When FeCo7Ir2 (P-1) is calculated with r2SCAN, the site moments (Fe) is 3.03 μB and the site moments (Ir) is 0.70 μB.

When YPuO4 (P4/mmm) is calculated with r²SCAN+U, the site moments (Pu) is 2.95 μB and the site moments (O) is -0.07 μB.

We ran r²SCAN+U on CrV5(PO4)6 (P1) and found that its site moments (Cr) is 2.37 μB.

When V2Fe2Co (Cmcm) is calculated with r2SCAN, the site moments (Co) is 1.72 μB.

We ran r²SCAN+U on CsK2VF6 (P2_1/c) and found that its site moments (V) is 1.54 μB.

We ran r²SCAN+U on NaAc4Co3O12 (Im-3) and found that its site moments (Co) is 1.42 μB.

We ran r2SCAN on MoFe4 (I4/mmm) and found that its site moments (Mo) is -0.43 μB.

When Cs2CrI2Cl2 (Cmce) is calculated with r²SCAN+U+rVV10, the site moments (Cr) is 3.49 μB and the site moments (I) is -0.03 μB.

When Sr4MgGa2 (R-3m) is calculated with r2SCAN, the site moments (Mg) is -0.05 μB and the site moments (Ga) is 0.11 μB.

We ran r2SCAN on FeCo5Ga4 (P4/mmm) and found that its site moments (Fe) is 3.09 μB.

As measured, Ni (Fm-3m) has an ordered moment of 0.6 μB (for Ni, reduced to saturation at 0 K). When Ni (I4/mmm) is calculated with r2SCAN, the site moments (Ni) is 0.75 μB.

When CrSiTe3 (R-3) is measured, the ordered moment is 2.8 μB (rhombohedral van der Waals layered, single crystal, for Cr, 2 K, isothermal magnetization). When CrSiTe3 (R-3) is calculated with r²SCAN+rVV10, the site moments (Cr) is 3.20 μB and the site moments (Te) is -0.08 μB.

We ran r²SCAN+U+rVV10 on (NH4)2Mn(H2P2O7)2·2H2O (P-1) and found that its site moments (Mn) is 4.27 μB.

When Sc6Mg2O (Fm-3m) is calculated with r2SCAN, the site moments (Sc) is 0.09 μB.

We ran r²SCAN+rVV10 on RbMnP2S7 (C2) and found that its site moments (Mn) is 3.68 μB.

We ran r²SCAN+U on MnP4O12 (P2_1) and found that its site moments (Mn) is 2.56 μB.

When Ba7Ag(BO3)6 (P-1) is calculated with r2SCAN, the site moments (Ag) is 0.11 μB.

When Sr3U2PuN6 (C2/m) is calculated with r2SCAN, the site moments (U) is 1.12 μB and the site moments (Pu) is 4.33 μB.

We ran r2SCAN on Fe2Pd3Cu (P4/mmm) and found that its site moments (Fe) is 3.31 μB.

When C18H14CuN8 (P-1) is calculated with r²SCAN+rVV10, the site moments (Cu) is 0.70 μB.

When Sc4MnPt5 (P4/mmm) is calculated with r2SCAN, the site moments (Mn) is 4.19 μB.

When BaEu2PtO5 (P-4b2) is calculated with r2SCAN, the site moments (Eu) is 6.08 μB and the site moments (Pt) is -0.14 μB.

When Np2O4F (R-3m) is calculated with r2SCAN, the site moments (Np) is 2.29 μB.

We ran r²SCAN+rVV10 on K3LiU3S8 (R-3m) and found that its site moments (U) is 1.91 μB.